Computed values

compound; symmetry; system; functional; remark; result; lab value
Cu2Fe3P6TeO24; P1, no. 1; -; r²SCAN+U; -; "n(Te 5s) per atom summed over filled states 0.7; normalized first moment of the occupied Te 5s projected density of states about the VBM -13.61 eV; n(Te 5p) per atom summed over filled states 1.3; normalized first moment of the occupied Te 5p projected density of states about the VBM -9.80 eV; n(O 2p) per atom summed over filled states 5.0; normalized first moment of the occupied O 2p projected density of states about the VBM -4.72 eV"; -
Ba4SrAu4; C2/m, no. 12; -; DFT-r2SCAN; -; DOS at E_F with SOC 0.69 per eV per atom; -
Ag2GeS3; Cc, no. 9; (010)-oriented surface, 6.0 Å slab; DFT-PBEsol; -; surface ionization potential (IP) 5.68 eV; -
ilmenite-type MnIrO3; -; -; DFT-PBEsol; not the ground state; lowest optical-branch frequency at the BZ center (negative for an imaginary mode) 120.0 cm-1; -
Sc3Mg; P4/mmm, no. 123; -; DFT-r2SCAN; -; "ω_p 2.68 eV; RMS Fermi velocity 3.24 ×10⁵ m/s; figure of merit ρ_0λ 24.9 ×10⁻¹⁶ Ω m²; ω_p,min 2.43 eV; max. plasma freq. 2.79 eV; best-axis ρλ 24.4 ×10⁻¹⁶ Ω m²"; -
U2BiN2; I4/mmm, no. 139; +1.6% isotropic strain within the (001) plane; MACE-MPA-0 (machine-learned potential); -; average volume per atom 19.3 Å³ per atom; unstrained U2BiN2 (I4/mmm): volume = 19.37 Å³/atom (diffraction)
SrGa2As2; P2/m, no. 10; (210)-oriented surface, terminated by Ga over 2 Ga; DFT-r2SCAN; -; specific surface energy 0.48 J m⁻²; -
RbAs2S4; P-1; -; r²SCAN+rVV10; -; "electric field gradient V_zz at Rb 3.50 ×10²¹ V/m²; rubidium electric field gradient (EFG) asymmetry parameter 0.93; Rb quadrupolar coupling magnitude 11.3 MHz; highest NQR transition frequency for Rb 6.42 MHz"; -
As2SO; P-1, no. 2; -; rVV10; doubtful: the cell and its end members may not have kept one structure; mixing energy relative to AsS and AsO in the C2/m structure 31.66 meV atom⁻¹; -
Rb3Ca2CdF9; P-3m1; -; DFT-r2SCAN; -; "electron effective mass for density of states calculations 0.60 m0; N_C (300 K) 1.2e+19 cm⁻³; energy separation to the next conduction band 2.55 eV; effective mass of holes 7.2 m0; valence-band density-of-states effective mass 18 m0; 300 K effective density of valence-band states N_V 2e+21 cm⁻³"; -
Y2Cu3Al; Fmmm, no. 69; -; DFT-r2SCAN; -; average volume per atom 19.2 Å³ per atom; -
rhombohedral caesium germanium chloride; R3m, no. 160; -; DFT-HSE06; -; average volume per atom 33.7 Å³ per atom; -
Ba2Cu2O3; C2/m, no. 12; -; DFT-HSE06; -; computed electronic band gap 3.53 eV; -
BaZrV2O8; P-3m1, no. 164; (0001)-oriented surface, terminated by a half layer of Ba over O, from the bulk band edges; DFT-r2SCAN; -; surface ionization potential (IP) 5.89 eV; -
substitutional Pt on the Au site at the Au(001)/β-Ga2O3(100) interface; -; sheet concentration of 2.83×10¹⁴ atoms/cm²; DFT-HSE06; "an idealized interface; the same calculation in r2SCAN failed its lab check on Si and Ge"; "impurity energy at the interface relative to the Au interior 0.07 eV; Δφ_Bn, doped minus clean interface -0.02 eV"; -
YCo2GeSi; I4mm, no. 107; -; DFT-r2SCAN; -; "Y 4d contribution to N(E_F) in states per eV per Y atom 0.44; Co 3d contribution to N(E_F) in states per eV per Co atom 0.62; Ge 4s contribution to N(E_F) in states per eV per Ge atom 0.017; Ge 4p contribution to N(E_F) in states per eV per Ge atom 0.19; Si 3p contribution to N(E_F) in states per eV per Si atom 0.15"; -